r2SCAN meta-GGA predicts that Al<sub>6</sub>Ga<sub>2</sub>Mn [P-62m] has an energy above hull of 88 meV/atom, a cohesive energy of 3.40 eV/atom, a states at Fermi level of 0.31 per eV per atom, an unenhanced Sommerfeld coefficient of 6.57 mJ/(mol K²) and a density of 4.21 g/cm³.
r2SCAN+rVV10 predicts that PdBa<sub>3</sub>As [P2<sub>1</sub>/c] has an energy above hull of 39 meV/atom, a cohesive energy of 3.72 eV/atom, a states at Fermi level of 0.39 per eV per atom, an unenhanced Sommerfeld coefficient of 4.60 mJ/(mol K²) and a density of 5.45 g/cm³.
r2SCAN meta-GGA predicts that Al<sub>7</sub>Au<sub>3</sub>Er [R-3c] (remark: 4f levels left out) has an energy above hull of 0.0 meV/atom, a states at Fermi level of 0.18 per eV per atom, an unenhanced Sommerfeld coefficient of 4.6 mJ/(mol K²), a density of 8.07 g/cm³ and a formation energy with spin-orbit coupling of -0.557 eV/atom.
r2SCAN meta-GGA gives MnPt<sub>2</sub>Ge [Cmcm] an energy above hull of 79 meV/atom, a cohesive energy of 5.15 eV/atom, a states at Fermi level of 0.25 per eV per atom, an unenhanced Sommerfeld coefficient of 2.40 mJ/(mol K²), a density of 13.74 g/cm³ and a formation energy with spin-orbit coupling of -0.505 eV/atom.
PBEsol+DMFT predicts that TaNb2C2 [P4/mbm] has an electronic heat capacity coefficient γ of 5.900 mJ/(mol K²).
r2SCAN meta-GGA predicts that SnZnRh<sub>2</sub> [Fm-3m] has an energy above hull of 10 meV/atom, a cohesive energy of 4.42 eV/atom, a states at Fermi level of 0.53 per eV per atom, an unenhanced Sommerfeld coefficient of 5.04 mJ/(mol K²), a density of 10.84 g/cm³ and a formation energy with spin-orbit coupling of -0.516 eV/atom.
r2SCAN meta-GGA predicts that PtCa<sub>2</sub>O<sub>4</sub> [Pbam] has a vibrational entropy (50 K) of 6.3 J/(mol K), a vibrational entropy (100 K) of 28.0 J/(mol K), a vibrational entropy (200 K) of 81.2 J/(mol K), a vibrational entropy (298 K) of 130.2 J/(mol K), a vibrational entropy (600 K) of 235.9 J/(mol K) and a vibrational entropy (1000 K) of 321.3 J/(mol K).
r2SCAN meta-GGA gives Cu<sub>2</sub>PdZr [Cmcm] an energy above hull of 55 meV/atom, a cohesive energy of 4.77 eV/atom, a states at Fermi level of 0.44 per eV per atom, an unenhanced Sommerfeld coefficient of 4.12 mJ/(mol K²) and a density of 9.13 g/cm³.
r2SCAN meta-GGA predicts that Sn<sub>2</sub>Al<sub>2</sub>Ca [P-3m1] has an energy above hull of 49 meV/atom, a cohesive energy of 3.44 eV/atom, a states at Fermi level of 0.14 per eV per atom, an unenhanced Sommerfeld coefficient of 1.65 mJ/(mol K²), a density of 4.19 g/cm³ and a formation energy with spin-orbit coupling of -0.282 eV/atom.
In experiments on CeO2 (Fm-3m), the volume is 13.19 Å³/atom (295 K, diffraction), the density is 7.13 g/cm³ (fluorite), the bulk modulus is 220 GPa (fluorite) and the heat capacity is 61.5 J/(mol K) (298 K). r2SCAN meta-GGA predicts that cubic cerium(IV) oxide (CeO2) has a volume at 300 K of 13.57 Å³/atom, a density at 300 K of 7.02 g/cm³, a static bulk modulus of 192 GPa, a bulk modulus at 0 K of 187 GPa, a bulk modulus at 300 K of 183 GPa and a heat capacity at constant pressure at 300 K of 63.6 J/(mol K).
r2SCAN meta-GGA gives Rh<sub>6</sub>WV [P-6m2] an energy above hull of 0.0 meV/atom, a cohesive energy of 6.02 eV/atom, a states at Fermi level of 0.59 per eV per atom, an unenhanced Sommerfeld coefficient of 11.20 mJ/(mol K²), a density of 12.87 g/cm³ and a formation energy with spin-orbit coupling of -0.352 eV/atom.
r2SCAN meta-GGA predicts that InZn<sub>5</sub>Sc<sub>2</sub> [Cmcm] has an energy above hull of 58 meV/atom, a cohesive energy of 2.54 eV/atom, a states at Fermi level of 0.49 per eV per atom, an unenhanced Sommerfeld coefficient of 9.20 mJ/(mol K²) and a density of 6.20 g/cm³.
r2SCAN meta-GGA gives RuNbTa<sub>4</sub> [P4/mmm] an energy above hull of 26 meV/atom, a cohesive energy of 7.64 eV/atom, a states at Fermi level of 0.69 per eV per atom, an unenhanced Sommerfeld coefficient of 9.78 mJ/(mol K²), a density of 14.8 g/cm³ and a formation energy with spin-orbit coupling of -0.220 eV/atom.
r2SCAN meta-GGA gives Mn<sub>5</sub>Zr<sub>2</sub>B<sub>4</sub> [Fmmm] an energy above hull of 226 meV/atom, a cohesive energy of 5.11 eV/atom, a states at Fermi level of 0.45 per eV per atom, an unenhanced Sommerfeld coefficient of 11.7 mJ/(mol K²) and a density of 6.56 g/cm³.
r2SCAN meta-GGA predicts that InBiO<sub>4</sub> [P2/c] has a vibrational entropy (50 K) of 10.2 J/(mol K), a vibrational entropy (100 K) of 35.4 J/(mol K), a vibrational entropy (200 K) of 86.4 J/(mol K), a vibrational entropy (298 K) of 129.0 J/(mol K), a vibrational entropy (600 K) of 220.2 J/(mol K) and a vibrational entropy (1000 K) of 294.0 J/(mol K).
r2SCAN meta-GGA gives TaZr<sub>3</sub>Hf<sub>3</sub>N<sub>8</sub> [R-3m] an energy above hull of 35 meV/atom, a cohesive energy of 7.30 eV/atom, a states at Fermi level of 0.24 per eV per atom, an unenhanced Sommerfeld coefficient of 8.5 mJ/(mol K²), a density of 9.95 g/cm³ and a formation energy with spin-orbit coupling of -1.798 eV/atom.